First-principles data

* hcp Li (space group P6_3/mmc, no. 194), +1.5% [0001] uniaxial strain: PET-MAD-S 1.6 (machine-learned potential) atomic volume 21.4 Å³ per atom [experiment: unstrained Li (P63/mmc): volume = 21.34 Å³/atom (78 K, diffraction)]
* LiLaSiS4 (space group Ama2): r2SCAN+rVV10 atomic volume 21.7 Å³ per atom
* Al1 Ca1 O4 Y1 (space group C2/m, no. 12): r2SCAN meta-GGA atomic volume 11.2 Å³ per atom
* MnFeO4 (space group Imma): r2SCAN+U atomic volume 10.8 Å³ per atom
* As1 B3 Se6 (space group R-3, no. 148): r2SCAN meta-GGA atomic volume 30.3 Å³ per atom
* Cl4 Os1 (space group Cmmm, no. 65): r2SCAN+rVV10 atomic volume 23.3 Å³ per atom
* Cl2 Li4 S1 (space group R-3m, no. 166): r2SCAN meta-GGA atomic volume 18.3 Å³ per atom
* Cs2SbBr4 (space group I4/mmm): r2SCAN+rVV10 atomic volume 42.2 Å³ per atom
* CrNi3Si4 (space group R3): DFT (PBE) atomic volume 11.6 Å³ per atom
* cristobalite-type BPO4 (space group I-4, no. 82): r2SCAN meta-GGA atomic volume 10.5 Å³ per atom [experiment: volume = 10.38 Å³/atom (diffraction)]
* Y4BiO4Cl (space group Cmmm): r2SCAN+rVV10 atomic volume 18.7 Å³ per atom
* BaSrBiTaO6 (space group R3): HSE06 hybrid DFT atomic volume 15.3 Å³ per atom
* Mn2 S3 Se1 Sn1 (space group Amm2, no. 38): HSE06 hybrid DFT atomic volume 21.1 Å³ per atom
* ordered Ga0.5Al0.5N (space group R3m, no. 160): revPBE+D3(BJ) atomic volume 10.9 Å³ per atom
* C1 N1 Nb2 W2 (space group P4mm, no. 99): RPBE atomic volume 13.0 Å³ per atom
* In1 Na1 O2 (space group R-3m, no. 166), (0001) in-plane biaxial strain of +3.6%: DFT-LDA atomic volume 12.6 Å³ per atom